Computed values

[SevenNet-l3i5 (machine-learned potential)] D022 TiAl3 in I4/mmm, -0.75% biaxial strain in the (001) plane: volume = 15.8 Å³/atom
[PBEsol, from the optical spectrum] Ac-In compound Ac₃In in #221, wavelength: 532, thickness: 10: plasma energy of the free electrons = 4.26 eV
[rSCAN] half-Heusler TiPtGe: hole mass (harmonic mean over directions) = 0.623 m_e
[PET-OMAD-S (machine-learned potential)] ordered Sc₀.₅Al₀.₅N in #115: formation energy = -1.51 eV/atom
[DFT-HSE06] CsLuSn₂O₆ (cesium lutetium tin oxide) in #193: theoretical least direct gap = 4.59 eV
[DFT-PBEsol] ilmenite-type magnesium metagermanate: lattice constant a = 4.962 Å, lattice constant c = 13.76 Å, density = 4.923 g/cm³, mean distance to the nearest neighbour = 1.902 Å, shortest distance from Ge to its first shell of neighbours = 1.872 Å, longest distance from Ge to its first shell of neighbours = 1.959 Å; vs observed: a = 4.932, c = 13.723 Å (ilmenite, 40 K, X-ray powder diffraction), density 4.97 g/cm³ (ilmenite)
[DFT (LDA)] bcc Fe in Im-3m, (110) surface, 3.9 Å film: theoretical band gap = 0.00 eV; vs observed: bulk Fe (Im-3m): band gap 0 eV (a metal, no gap)
[r²SCAN+rVV10] diarsenic tritelluride in #8: formation energy = 0.04 eV/atom; vs observed: As2Te3 (C2/m): formation enthalpy -9 kcal/mol, or -0.0781 eV/atom (298 K)
[DFT-HSE06] Cd4ZnTe5 in Imm2, (100) surface, 9.2 Å film: theoretical band gap = 2.21 eV; vs observed: Cd0.8Zn0.2Te (alloy, F-43m): optical gap 1.57 eV (300 K, transmission cut-on energy, optical transmission)
[DFT-PBE] Pd-Au-Ga compound Pd₃AuGa₄ in #146: density = 10.47 g/cm³, energy above competing phases = 13 meV/atom, cohesive energy = 3.62 eV/atom, states at Fermi level = 0.19 per eV per atom
[DFT-PBEsol] ceria (ceric oxide): lowest optical phonon at the zone centre (negative if imaginary) = 279.8 cm⁻¹
[DFT-r2SCAN] BeUO₄ (beryllium uranium oxide) in #141: density = 7.89 g/cm³, energy above competing phases = 62 meV/atom, cohesive energy = 6.53 eV/atom
[r²SCAN+U] MnAs₂O₆ in #162: theoretical least direct gap = 2.77 eV
[DFT-HSE06] thallium monoiodide in #225: theoretical band gap = 2.59 eV; vs observed: TlI (Cmcm): band gap 2.8 eV
[DFT-HSE06] MgHF in #65: static dielectric constant = 7.3
[DFT-r2SCAN] Rh-Pb-Bi compound Rh₂PbBi in #187: density = 12.42 g/cm³, cohesive energy = 4.17 eV/atom, states at Fermi level = 0.46 per eV per atom